{"compound": "Cr3CN", "space_group": "No. 63", "system": "(110)-oriented surface, 7.9 Å thick film", "method": "v2-sregTM", "density of states within about 0.2 eV of the Fermi energy [states/eV per atom]": 0.967}
{"compound": "Hf3FeAl3Ge2", "space_group": "No. 189", "method": "r2SCAN", "maximum sphere-projected spin moment [Bohr magnetons]": 0.89}
{"compound": "MgZr3Co8", "space_group": "No. 160", "method": "r2SCAN + spin-orbit coupling", "magnetocrystalline anisotropy K [MJ/m³]": 0.11, "magnetic anisotropy energy (MAE) [meV per magnetic atom]": 0.014, "magnetic anisotropy field HK [T]": 0.45, "magnetic hardness parameter √(K/(μ₀M_s²))": 0.60, "theoretical limit of the magnetic energy product (BH)_max [kJ/m³]": 79, "spin magnetisation [T]": 0.63}
{"compound": "LaNiIrGe2", "space_group": "No. 119", "method": "r2SCAN", "mean imaginary dielectric constant ε₂ due to interband transitions at wavelengths of 800 to 2500 nm": 26}
{"compound": "Sc3Fe", "space_group": "Cmcm", "method": "r2SCAN", "antiferromagnetic transition temperature [K]": 608, "molecular-field ordering temperature [K]": 790, "slowest magnon speed [km/s]": 45}
{"compound": "Ti6MnRu5", "space_group": "No. 71", "system": "(013)-oriented surface, treated as non-magnetic", "method": "r2SCAN", "surface energy per unit area [J/m2]": 3.16}
{"compound": "RbHg2MnBr8", "space_group": "P-1", "method": "r2SCAN+U+rVV10", "absolute value of the spin moment μS at the Mn site (SOC included) [Bohr magnetons]": 3.96, "total spin moment (SOC included) [μB per formula unit]": 4.01}
{"compound": "C16H20N2O6", "space_group": "No. 2", "method": "r2SCAN+rVV10", "distance to the convex hull [meV/atom]": 234, "cohesion energy [eV atom⁻¹]": 4.76, "density ρ [g/cm³]": 1.44}
{"compound": "4H-carborundum", "system": "cadmium atom occupying a carbon lattice site, Wyckoff position 2b at (1/3, 2/3, 0.44)", "method": "r2SCAN with HSE06 band edges", "remark": "further charges may be stable", "zero-phonon line energy E_ZPL for capture of an electron by the defect with charge +2 [eV]": 1.59, "reorganisation energy λ for electron capture by a centre of charge +2 [eV]": 0.22, "average phonon energy ⟨ħω⟩ for electron trapping at a defect of charge +2 [meV]": 78, "S (Huang–Rhys, lower bound) for e⁻ capture at q = +2": 2.7, "classical nonradiative multiphonon (NMP) barrier for electron capture in charge state +2 [eV]": 2.18, "emission maximum assuming radiative electron capture by a center of charge +2 [eV]": 1.37}
{"compound": "Na3Cr2ZrTe6", "space_group": "No. 12", "method": "r2SCAN+rVV10", "per-atom electron population of the occupied Cr(3d) states": 4.8, "DOS-weighted average of E − EF over occupied Cr 3d states [eV]": -2.56, "per-atom electron population of the occupied Zr(4d) states": 2.7, "per-atom electron population of the occupied Te(5s) states": 1.8, "DOS-weighted average of E − EF over occupied Te 5s states [eV]": -11.60, "per-atom electron population of the occupied Te(5p) states": 4.8}
{"compound": "Ca2NiIrSn2", "space_group": "No. 72", "method": "r2SCAN", "per-atom electron population of the occupied Sn(5p) states": 3.4, "DOS-weighted average of E − EF over occupied Sn 5p states [eV]": -2.81}
{"compound": "C8H17ClF2N3O2P", "space_group": "No. 2", "method": "r2SCAN+rVV10", "volume [A^3/atom]": 9.3}
{"compound": "La4InCl5", "space_group": "No. 12", "method": "r2SCAN+rVV10", "minimum lanthanum–chlorine bond distance d_min [Å]": 2.88, "minimum lanthanum–indium bond distance d_min [Å]": 3.11}
{"compound": "chalcopyrite ZGP", "space_group": "No. 122", "system": "temperature: 300", "method": "PBEsol", "κL along the c axis at 300 K from the phonon BTE with PBEsol [W m-1 K-1]": 40.74, "lab value": "thermal conductivity 36 W/(m K) (along c, 300 K)"}
{"compound": "BiScTeO6", "space_group": "No. 163", "system": "evaluated at temperature T = 300 K", "method": "r2SCAN", "third-order force as a percentage of the second-order force for classical thermal displacements": 14, "% of heat-carrying phonon scattering from 4ph processes": 8, "percentage of lattice thermal conductivity from wave-like tunnelling": 11}
{"compound": "Au2Ga on InAs(001)", "method": "r2SCAN with HSE06 band edges", "remark": "this method failed its lab check", "barrier height ΦBn [eV]": -0.26, "barrier height ΦBp [eV]": 0.51}